{"compound": "AsOSbSr4", "space_group": "I4mm", "method": "PBEsol, harmonic", "highest phonon frequency calculated with PBEsol [1/cm]": 411, "most negative imaginary-mode wavenumber calculated with the PBEsol functional (0 if none) [1/cm]": 0, "lowest zone-centre optic phonon frequency in PBEsol (negative values denote imaginary modes) [1/cm]": 70, "harmonic lattice specific heat at 298 K computed with the PBEsol functional [J/(mol K)]": 166.6, "normalized first moment of the Sr partial phonon DOS (PBEsol) [1/cm]": 110, "one-dimensional root mean square displacement of strontium atoms at 298 K (PBEsol) [Å]": 0.114}
{"compound": "Na3As (sodium arsenide)", "space_group": "Fm-3m", "system": "temperature: 300", "method": "PET-OMAD, anharmonic (SCPH), at 300 K (on a structure that the potential relaxed and DFT didn't)", "SCPH atomic volume at 300 K using a machine learning interatomic potential [Å3/atom]": 23.32, "lattice vibrational entropy at T = 300 K (SCPH, ML force field) [J/(mol K)]": 160.4, "measured": "Na3As (P63/mmc): volume = 25.17 Å³/atom (diffraction), standard entropy = 130 J/(mol K) (single crystal, 298.15 K)"}
{"compound": "LiPtAl2 intermetallic", "space_group": "Fm-3m", "method": "DFT (PBEsol)", "lowest optical-branch frequency at the BZ center (negative for an imaginary mode) [1/cm]": 196.5, "average linear CTE at 300 K [10⁻⁶/K]": 11.55, "Grüneisen parameter at 300 K": 1.781, "C_p at 300 K [J/(mol K)]": 88.28, "entropy at 298.15 K [J/(mol K)]": 100.28}
{"compound": "CaBi2Br2 (calcium bismuth bromide)", "space_group": "R-3m", "method": "a learned potential, harmonic, at constant volume, on a structure that the potential relaxed and DFT didn't", "harmonic vibrational heat capacity at T = 298 K using a machine-learning force field (MLFF) [J/(mol K)]": 121.5}
{"compound": "ordered Mg0.5Hg0.5Te", "space_group": "I-42d", "method": "a learned potential, quasi-harmonic to first order, at constant pressure, on a structure that the potential relaxed and DFT didn't", "heat capacity at constant pressure at 300 K by a learned potential [J/(mol K)]": 48.0}
{"compound": "MoRuSi (molybdenum ruthenium silicide)", "space_group": "F-43m", "method": "PET-OMAD-S (machine-learned potential)", "lowest optical-branch frequency at the BZ center (negative for an imaginary mode) [1/cm]": 229.3, "average linear CTE at 300 K [10⁻⁶/K]": 6.508, "Grüneisen parameter at 300 K": 1.875, "C_p at 300 K [J/(mol K)]": 67.68, "entropy at 298.15 K [J/(mol K)]": 75.48}
{"compound": "RhPtSn intermetallic", "space_group": "Pnma", "system": "element: Sn", "method": "PBEsol, harmonic, at constant volume", "harmonic lattice specific heat at 298 K computed with the PBEsol functional [J/(mol K)]": 72.3}
{"compound": "AlB2-type ZrB2", "space_group": "P6/mmm", "method": "DFT (PBEsol)", "entropy at 298.15 K [J/(mol K)]": 35.28, "measured": "standard entropy = 35.9 J/(mol K) (298 K)"}
{"compound": "C3H4SeS", "space_group": "P-1", "method": "a learned potential, harmonic, on a structure that the potential relaxed and DFT didn't", "ω_upper/ω_lower of the lowest phonon gap (MLIP, 1 if none)": 1.34, "vibrational zero-point energy calculated with a machine learning force field [meV per atom]": 178.9, "vibrational entropy at 298 K by a learned potential [J/(mol K)]": 153.0}
{"compound": "diamond-cubic germanium (Ge)", "method": "DFT (PBEsol)", "average linear CTE at 300 K [10⁻⁶/K]": 6.282, "Grüneisen parameter at 300 K": 0.756, "C_p at 300 K [J/(mol K)]": 23.24, "entropy at 298.15 K [J/(mol K)]": 32.39, "measured": "linear thermal expansion coefficient = 6 10⁻⁶/K (diamond cubic, 300 K), Grüneisen parameter = 0.8 (298 K), heat capacity = 22.5 J/(mol K) (historical 1886 measurement), standard entropy = 31.09 J/(mol K) (cubic, 298.15 K)"}
{"compound": "AlH3 (alane)", "space_group": "R-3c", "system": "pressure: 3 GPa", "method": "DFT-LDA", "lowest optical-branch frequency at the BZ center (negative for an imaginary mode) [1/cm]": 284.8, "average linear CTE at 300 K [10⁻⁶/K]": 6.050, "CTE perpendicular to c at 300 K [10⁻⁶/K]": 6.959, "CTE ∥ c at 300 K [10⁻⁶/K]": 4.233, "Grüneisen parameter at 300 K": 0.462, "C_p at 300 K [J/(mol K)]": 38.320, "measured": "AlH3 (hexagonal, R-3c) at ambient pressure: heat capacity = 9.61 cal/(mol K) (298.15 K, calorimetry)"}
{"compound": "rock-salt calcium sulfide (CaS)", "method": "DFT (PBEsol)", "average linear CTE at 300 K [10⁻⁶/K]": 13.41, "Grüneisen parameter at 300 K": 1.458, "C_p at 300 K [J/(mol K)]": 46.78, "entropy at 298.15 K [J/(mol K)]": 55.70, "measured": "linear thermal expansion coefficient = 14.7 10⁻⁶/K (273 to 1123 K), heat capacity = 47.4 J/(mol K) (single crystal, 298 K), standard entropy = 13.5 cal/(mol K) (crystalline solid, 298.15 K, low-temperature calorimetry)"}